First-principles data

We ran LDA on NbRu2Li [Fm-3m] (on the lattice of NbRu2Zn) and found that its D(E) averaged from about 0.2 eV below to about 0.2 eV above EF is 0.855 states/eV per atom and its average band velocity magnitude at EF is 3.709 10⁵ m/s.
When InAuS2 [I-42m] is calculated with r2SCAN+rVV10, the normalized first moment of the occupied S 3p projected density of states about the VBM is -2.67 eV.
We ran r2SCAN+rVV10 on PmP2O6Br [C2/m] and found that its density is 3.71 g/cm³ and its decomposition energy ΔEd (compound minus competing phases) is 81 meV atom⁻¹.
When Mg6Ni2Ag [Immm] is calculated with r2SCAN, the ρ × λ (worst axis) is 16.7 ×10⁻¹⁶ Ω m².
When the GaZr2 (10-10) surface [P6_3/mmc] (thickness t = 16.7 Å) is calculated with HSE06, the work function φ is 3.70 eV.
When C20H12B2Br2 [P2_1/c] is calculated with r2SCAN+rVV10, the mean C Bader volume is 11.1 Å3, the mean H Bader volume is 6.7 Å3, the mean B Bader volume is 3.4 Å3 and the mean Br Bader volume is 35.5 Å3.
When Rh2CoFe [P4/mmm] is calculated with r2SCAN, the electric field gradient (EFG) Vzz at iron nuclei is -1.93 ×10²¹ V/m², the asymmetry parameter η of the Fe EFG tensor is 0.00, the electric field gradient (EFG) Vzz at cobalt nuclei is -0.26 ×10²¹ V/m², the asymmetry parameter η of the Co EFG tensor is 0.00, the Co NQCC (absolute value) is 2.69 MHz and the highest-frequency Co NQR line is 0.575 MHz.
As measured, OsSe2 (Pa-3) has a formation enthalpy of -136 kJ/mol, or -0.4698 eV/atom (powder, 298 K, torsion effusion decomposition pressures). When pyrite-type OsSe2 is calculated with optB88-vdW, the E_f is -0.18 eV atom⁻¹.
In the lab, Ru4Y3Ge13 (Pm-3n) shows a band gap of 0 eV (cubic Pm3n, a metal, no gap). When Ru4Y3Ge13 [Pm-3n] is calculated with r2SCAN, the theoretical bandgap energy is 0.00 eV.
We ran r2SCAN on SnTb3B [Pm-3m] and found that its E_f is -0.58 eV atom⁻¹.
When LaScAg2Sn2 [P3m1] is calculated with r2SCAN, the reflectivity (450 nm) is 46 %, the reflectivity (550 nm) is 51 %, the reflectivity (633 nm) is 52 % and the reflectivity (650 nm) is 53 %.
We ran r2SCAN+D3(BJ) on C10H12Cl2AgN4O2 [P-1] (at 6 GPa) and found that its longest N bond length in the first coordination shell is 1.331 Å and its volumetric change is -18.19 %.
When Au5La3 [Fdd2] is calculated with r2SCAN, the density of electronic states at εF is 0.61 per eV per atom.
When Ni6B2P [Immm] is calculated with r2SCAN, the E_f is -0.31 eV atom⁻¹.
When SnSrSb [Cmcm] is calculated with r2SCAN+rVV10, the interband imaginary permittivity ε″ at 0.5 eV is 15, the interband imaginary permittivity ε″ at 0.75 eV is 12, the interband imaginary permittivity ε″ at 1 eV is 11, the interband imaginary permittivity ε″ at 1.25 eV is 11, the interband imaginary permittivity ε″ at 1.5 eV is 6.6 and the interband imaginary permittivity ε″ at 2 eV is 7.8.
We ran HSE06 on NaGaTe2 [I4/mcm] and found that its theoretical Eg (direct) is 1.03 eV, its theoretical band gap including spin-orbit coupling is 0.76 eV and its theoretical lowest direct bandgap including spin-orbit interaction is 1.04 eV.